Calculated properties

Calculations on Mn on Y's site in Y2(CN2)3 (space group R-3c) (in equilibrium with the phases into which the crystal would decompose) with r2SCAN with HSE06 band edges yield a formation energy with Fermi level at valence band top (charge 0) of 2.43 eV and a formation energy with Fermi level at valence band top (charge -1) of 4.45 eV. With r²SCAN, we obtain for the (10-10) surface of UCoSn intermetallic (space group No. 189) a work function of 3.87 eV. With r²SCAN, we obtain for Ni3CuSi6 (nickel copper silicide) (space group No. 166) a reflectance (450 nm) of 46 %, a reflectance (550 nm) of 48 %, a reflectance (633 nm) of 50 % and a reflectance (650 nm) of 50 %. With r²SCAN, we obtain for Pu3Al intermetallic (space group No. 221) an absorption of a small sphere in water (400 to 700 nm) of 13 μm²/μm³ and an absorption of a small sphere in water (700 to 1350 nm) of 3.6 μm²/μm³. Calculations on orthorhombic ruthenium diboride with PET-OMat-S (machine-learned potential) yield a lowest optical phonon at the zone centre (negative if imaginary) of 167.2 cm⁻¹. With r²SCAN, we obtain for Hf4Pd7Ga6 (space group Im-3m) an interband ε2 (0.5 eV) of 67, an interband ε2 (0.75 eV) of 48, an interband ε2 (1 eV) of 59, an interband ε2 (1.25 eV) of 38, an interband ε2 (1.5 eV) of 24 and an interband ε2 (2 eV) of 13. With r²SCAN, we obtain for Pb2Cu3B4O11 (space group P2/c) a volume of 11.8 Å³ per atom. As measured, Pb2Cu3B4O11 (P2/c) has a volume of 11.62 Å³/atom (153 K, diffraction). Calculations on WMoTe2S2 (space group P-6m2) (at 300 K) with r2SCAN+rVV10 yield a median speed (heat carriers along the best direction) of 2.1 km/s and a median lifetime (heat carriers along the best direction) of 50 ps. Calculations on SrZn2GaSn intermetallic (space group No. 107) with r²SCAN yield a unscreened plasma energy of free electrons of 4.83 eV, a least unscreened plasma energy over polarisations of 3.64 eV, a lowest plasmon of 12.45 eV, a sunlight absorbed by an opaque piece of 44 %, a daylight through a 10 nm film of 19 % and a width of hyperbolic range of 0.01 eV. With r²SCAN, we obtain for MnPdAu2 intermetallic (space group No. 123) a volume of 16.2 Å³ per atom. With r²SCAN, we obtain for dicobalt carbide (space group No. 58) (biaxial ε∥ = -2.25%, (001) plane) a longest distance from C to its first shell of neighbours of 1.889 Å and a strain normal to the (001) plane of 2.096 %. With a dielectric-dependent hybrid + spin-orbit coupling, we obtain for the CaSnO3/KxAg1−xSbO3 (x = 0.5) interface, pseudomorphic on SrTiO3(001) a hole barrier from the first layer into the second of -1.206 eV, a calculated first layer's gap of 5.189 eV and a calculated second layer's gap of 1.165 eV. Calculations on Cs3InO3 (space group C2/m) with r2SCAN+rVV10 yield a field gradient Vzz (In) of 15.0 ×10²¹ V/m², a field gradient's asymmetry (In) of 0.13, a quadrupole coupling size (In) of 281 MHz and a highest NQR line (In) of 46.7 MHz. With r²SCAN, we obtain for ZnPdF6 (space group R-3) (at 600 K) a lattice thermal conductivity (a) of 3.0 W/(m K), a lattice thermal conductivity (b) of 3.0 W/(m K) and a lattice thermal conductivity (c) of 4.2 W/(m K). With r²SCAN, we obtain for CuZn7 (space group Fm-3m) a mean Bader basin volume (Cu) of 13.6 Å³ and a mean Bader basin volume (Zn) of 13.7 Å³. With r2SCAN+rVV10, we obtain for the (110) surface of Cd7ZnTe8 (cadmium zinc telluride) (space group No. 216) (Cd3ZnTe4-terminated, with Te beneath, from the bulk band edges) a surface electron affinity of 4.33 eV. Calculations on GeLa2Lu2OSi (space group No. 123) (superlattice, 2/2 stacking) with GGA-PBEsol yield a density of states within about 0.4 eV of the Fermi level of 0.729 states/eV per atom. With r2SCAN+rVV10, we obtain for C10H17Cl5ORuS2 (space group P-1) a quadrupole coupling size (O) of 0.408 MHz and a highest NQR line (O) of 0.122 MHz. With r²SCAN, we obtain for Lu2Au2In intermetallic (space group No. 127) a nearest neighbours (Au–Au) of 2.88 Å, a nearest neighbours (Lu–Au) of 2.88 Å and a nearest neighbours (Au–In) of 3.07 Å. Calculations on O8P2PbTi (space group No. 15) with r²SCAN yield an electron density of states mass of 7.9 m_e, an effective density of conduction states at 300 K of 5.6e+20 per cm³, a distance to the next conduction band of 0.00 eV, a hole mass of 3.7 m_e, a hole density of states mass of 4.9 m_e and an effective density of valence states at 300 K of 2.7e+20 per cm³. With rigid-ion Morse (force field), we obtain for BaSr5O6 (barium strontium oxide) (space group No. 189) a bulk modulus of 69 GPa. Calculations on the hexagonal NbN (10-10)/cubic HfB12 (110) interface with r2SCAN+rVV10 yield a work of separation of 3.47 J/m², a shortest distance across of 1.49 Å and a contact potential of 0.70 eV. Calculations on GeRhTe3 (space group No. 148) with r2SCAN+rVV10 yield an elastic constant (C15) of -5.9 GPa. Calculations on C(P) in sodium monophosphide (space group No. 19) (lattice site 4a (0.11 0.56 0.53), growth environment most favourable for its incorporation) with r2SCAN with HSE06 band edges yield a formation energy with Fermi level in mid gap of 2.62 eV.